First-principles data

formula; symmetry; case; method; remark; result; observed
Hf3AuC; Pm-3m; -; DFT (r2SCAN); -; "Hf 5d electron count per atom (filled states) 3.0; band center ε_5d − E_F of occupied Hf states -2.72 eV; Au 5d electron count per atom (filled states) 9.4; band center ε_5d − E_F of occupied Au states -4.97 eV; C 2p electron count per atom (filled states) 3.4; band center ε_2p − E_F of occupied C states -3.92 eV"; -
intermetallic CaCuAu; P-6m2, #187; -; DFT (r2SCAN); -; DOS at E_F with SOC 0.39 per eV per atom; -
Ca6P3N; R-3, #148; -; r²SCAN+rVV10; -; "ΔE_hull 72 meV per atom; cohesive energy E_c 4.11 eV per atom; ρ_calc 2.23 g/cm³"; -
rhombohedral CsGeCl3; -; -; r²SCAN+rVV10; without LO-TO splitting; maximum zone-center phonon frequency (no LO-TO splitting) 228 cm^-1; highest zone-centre phonon 237 cm⁻¹ (powder, unpolarised Raman)
TaWTeSe3; Pm, #6; -; r²SCAN+rVV10; -; "V_zz(Ta) -16.7 ×10²¹ V/m²; EFG asymmetry parameter η at the Ta site 0.16; unsigned quadrupole coupling constant (QCC) of Ta 1282 MHz; maximum tantalum nuclear quadrupole resonance (NQR) frequency 274 MHz; V_zz(W) -15.4 ×10²¹ V/m²; EFG asymmetry parameter η at the W site 0.23"; -
La4PtAg2In; R-3m; -; DFT (r2SCAN); -; "La 5d partial density of states at the Fermi level per eV per La atom 0.92; La 4f partial density of states at the Fermi level per eV per La atom 0.12; Pt 5d partial density of states at the Fermi level per eV per Pt atom 0.17; Ag 4d partial density of states at the Fermi level per eV per Ag atom 0.058; In 5s partial density of states at the Fermi level per eV per In atom 0.034; In 5p partial density of states at the Fermi level per eV per In atom 0.36"; -
intermetallic YTaRh2; P4/mmm, #123; -; DFT (r2SCAN); -; "shear modulus μ 43.0 GPa; Young's modulus 118 GPa; transverse contraction ratio 0.37; ρ_calc 10.9 g/cm³; B 151 GPa; universal elastic anisotropy index 0.19"; -
beryllium oxide (BeO); P4_2/mnm, #136; substitutional platinum impurity at the beryllium site, 6.25% Pt substitution; rev-vdW-DF2; -; "total spin magnetic moment of the cell 2 μ_B; maximum site-projected spin moment 1.207 μ_B"; -
orpiment (As2S3); -; substitutional germanium impurity at the arsenic site, 4e site at (0.38, 0.18, 0.01), most favorable growth conditions for the defect; r²SCAN+rVV10 with HSE06 band edges; -; "formation energy (charge +1, Fermi level at VBM) 0.36 eV; formation energy (charge 0, Fermi level at VBM) 1.16 eV; formation energy (charge -1, Fermi level at VBM) 2.25 eV"; -
cesium titanium oxide (Cs3Ti8O16); C2/m, #12; -; DFT (r2SCAN); -; "ρ_calc 4.37 g/cm³; formation energy ΔE_cp relative to the most competing phases 0 meV per atom; cohesive energy E_c 6.24 eV per atom; DOS at the Fermi level 0.30 per eV per atom"; -
Al3B5Sb5As3; P3m1; -; DFT-LDA; -; formation energy per atom 0.29 eV per atom; -
bixbyite In2O3; Ia-3; Hf on In's site next to Mo on In's site; hybrid DFT (HSE06); -; "pair binding energy (energy cost of separating the pair) for Hf_In^{1+} + Mo_In^{2+} -> (Hf_In–Mo_In)^{3+} -0.63 eV; pair binding energy (energy cost of separating the pair) for Hf_In^{1+} + Mo_In^{1+} -> (Hf_In–Mo_In)^{2+} -0.30 eV"; -
alpha-LiPrW2O8; -; -; DFT (r2SCAN); -; "electron DOS effective mass 6.5 mₑ; CB effective density of states at 300 K 4.2e+20 cm⁻³; energy separation between the two lowest conduction bands 0.24 eV; effective mass of holes 5.7 mₑ; hole DOS mass m_dh 6.8 mₑ; effective DOS N_v (T = 300 K) 4.4e+20 cm⁻³"; -
rubidium gadolinium copper sulfide (RbGd2CuS4); Cmcm, #63; -; r²SCAN shifted to the HSE06 gap; -; "refractive index n (λ → ∞) 2.38; ε_inf 5.67; real part of the complex refractive index at 589 nm 2.57; long-wavelength refractive-index anisotropy 0.141; Δn(589 nm) 0.178; absorption threshold for vertical transitions at α = 1 μm⁻¹ 2.89 eV"; -
thallium gallium fluoride (Tl2GaF5); Cmcm, #63; -; hybrid DFT (HSE06); -; "calculated smallest direct band-gap energy E_g,dir 5.26 eV; bandgap calculated with spin–orbit coupling (SOC) 5.03 eV; calculated E_g^dir (with SOC) 5.03 eV"; -
intermetallic La12Co6In; Im-3, #204; -; r²SCAN+SOC; -; "m_orb(Co) for M ∥ c 0.041 μ_B; orbital magnetic moment of lanthanum with spins along the a axis -0.003 μ_B; orbital magnetic moment of cobalt with spins along the a axis 0.041 μ_B"; -